First-principles data

Li2FeCrO4 in R-3m
functional: r2SCAN+U
calculated band gap Eg: 1.49 eV

AlSCl in P21/c
functional: DFT-HSE06
calculated band gap Eg: 5.73 eV

D022 VPt3 in I4/mmm
functional: DFT-PBEsol
calculated band gap Eg: 0.00 eV

LaIr4B4 in P42/n
functional: DFT-PBEsol
calculated band gap Eg: 0.00 eV

ordered Mg0.5Zn0.5Se in P3m1, +2% (0001) biaxial strain, out-of-plane dimension fixed
functional: HSE06@PBE
calculated band gap Eg: 2.45 eV

SrCdSiS4 in Ama2
functional: DFT-HSE06
calculated band gap Eg: 3.81 eV
observed: band gap = 3.61 eV (orthorhombic layered, powder, UV-vis-NIR diffuse reflectance)

NbC in P-6m2
functional: PBE+rVV10L
calculated band gap Eg: 0.00 eV
observed: NbC (Fm-3m): band gap = 0 eV (a metal, no gap)

rock-salt BaS in Fm-3m
functional: GW (G₀W₀@PBE)
calculated band gap Eg: 3.31 eV
observed: band gap = 3.88 eV

CaN in R-3m
functional: DFT-HSE06
calculated band gap Eg: 0.00 eV

In4Ga2Sb3As3 in P-4m2, +3% [110] uniaxial strain
functional: DFT (LDA)
calculated band gap Eg: 0.00 eV

Pb2FeTaO6 in P4/mmm
functional: BLYP
remark: not the ground state
calculated band gap Eg: 0.00 eV

Al2HfO5 in P2/m
functional: DFT-HSE06
calculated band gap Eg: 4.95 eV